First-principles data

formula  space group  case  functional  result  measured
barium strontium plutonium oxide Ba2SrPuO6  P21/c, #14  -  r2SCAN meta-GGA  density 6.80 g/cm³; energy above competing phases -36 meV/atom; cohesive energy 5.69 eV/atom  -
RhTe6Br3  R-3c, #167  -  r²SCAN+D4, averaged at 300 K  mean hole mass 0.95 mₑ  -
In2GaSe2S2  P3m1  at 8 GPa  r²SCAN+D3(BJ)  density of states within about 0.2 eV of the Fermi level 0.483 states/eV per atom  -
WNb2  P-3m1  -  SevenNet-0 (machine-learned potential)  energy of formation -0.11 eV/atom  -
B2 cobalt aluminide  -  pressurized to 12 GPa  DFT (PBEsol)  elastic constant C44 182.1 GPa; Poisson's ratio (Hill average) 0.257; longitudinal speed of sound in a polycrystal 8.041 km/s; transverse speed of sound in a polycrystal 4.596 km/s; elastic Debye temperature 691.4 K  CoAl (Pm-3m) at ambient pressure: Debye temperature 630 K (calorimetric, adiabatic low-temperature calorimetry)
TlCaI2Br  Cmcm, #63  -  vdW-DF-cx  density 5.34 g/cm³; energy above competing phases 1 meV/atom  -
NdH(BH4)2  Cm  -  r2SCAN meta-GGA  density 2.31 g/cm³; energy above competing phases 41 meV/atom  -
barium aluminum lead hydride BaAlPbH  P3m1, #156  -  r²SCAN with spin-orbit coupling  inversion energy by r2SCAN (negative if inverted) 0.33 eV  -
intermetallic Zr2NiAl3  R-3m, #166  -  r2SCAN meta-GGA  volume 16.6 Å³/atom  -
NaH2Se(SeH)  P21, #4  -  r2SCAN meta-GGA  electronic permittivity by r2SCAN 3.38  -
hcp Hf  P63/mmc  +4.5% shear strain between [1-100] and [11-20]  PET-OMat-S (machine-learned potential)  lowest optical phonon at the zone centre (negative if imaginary) 71.48 cm⁻¹  -
Ca4Sb2O  P21/m, #11  -  r²SCAN+rVV10  energy of formation -1.74 eV/atom  -
Ti2TaRe  F-43m  -  r2SCAN meta-GGA  density 11.70 g/cm³; cohesive energy 6.48 eV/atom; states at Fermi level 0.60 per eV per atom  -
KAg(NO3)2  R-3  -  r²SCAN+rVV10  theoretical band gap 2.51 eV  -
magnesium thioaluminate  I-4, #82  gap: HSE06, wavelength: 589, thickness: 500  an independent-particle absorption spectrum (r²SCAN, shifted to HSE06's gap)  theoretical height of the onset of absorption above the band gap 0.52 eV; spread of the onset of absorption between polarisations 0.08 eV; absorption coefficient at 589 nm 0.00 per μm; limiting solar efficiency of a film 500 nm thick 0.0 %; refractive index at 589 nm 2.13; birefringence at 589 nm 0.009  -
matlockite (lead chlorofluoride)  -  -  DD-r²SCANH with spin-orbit coupling  theoretical band gap 5.05 eV  band gap 5.2 eV (single crystal, reflection spectroscopy)